Simulation summary

At the DFT-r2SCAN level, ScH2 (Pnma, no. 62) shows a largest atomic moment of 0.32 μB and a size of the spin polarisation at Fermi level of 8 %.

According to DFT-r2SCAN, TiMoB (Cmcm, no. 63) has an energy of formation of -0.6 eV per atom.

At the DFT-r2SCAN level, RbSn2(PO4)3 (R-3) shows a volume of 13 Å³ per atom. Experiment gives RbSn2(PO4)3 (R-3) a volume of 13.39 Å³/atom (293 K, diffraction).

At the r2SCAN+D4 with independent particles and r2SCAN+D4's gap level, SbSeI (P3m1, no. 156) (gap: own, wavelength: 589, thickness: 500) shows an electronic permittivity by independent particles of 12.48.

According to DFT-r2SCAN, Zr4P4S (I4/m) has a calculated band gap of 0.0 eV.

According to DFT-PBEsol, HfRu (Pm-3m, no. 221) (on the lattice of TiRu) has a density of states within about 0.2 eV of the Fermi level of 0.225 states/eV per atom, a mean Fermi velocity of 8.597 10⁵ m/s, a Drude plasma energy (mean over directions) of 5.911 eV and a resistivity times mean free path, ρλ (mean over directions) of 13.35 10⁻¹⁶ Ω m².

According to DFT-r2SCAN, Na2SeO4 (Fddd, no. 70) has a density of 3.26 g/cm³, an energy above competing phases of -137 meV/atom and a cohesive energy of 3.78 eV/atom. When Na2SeO4 (Fddd) is measured, the density is 3213 kg/m³ (290 K).

At the DFT-r2SCAN level, Rb2NaAu7 (P3m1, no. 156) shows an energy of formation of -0.3 eV per atom.

According to DFT-r2SCAN, CsK2Cd3P3 (P-62m, no. 189) has an electronic permittivity by r2SCAN of 8.41.

According to PBE0, SrSm2Zr4F24 (P4/mmm, no. 123) (remark: 4f levels left out) has a calculated band gap of 6.7 eV.

At the DFT-PBEsol level, ScAlN2 (R3m, no. 160) shows a static permittivity of 11.

According to DFT-PBEsol, AlBNP (P3m1, no. 156) has a bulk modulus of 171 GPa.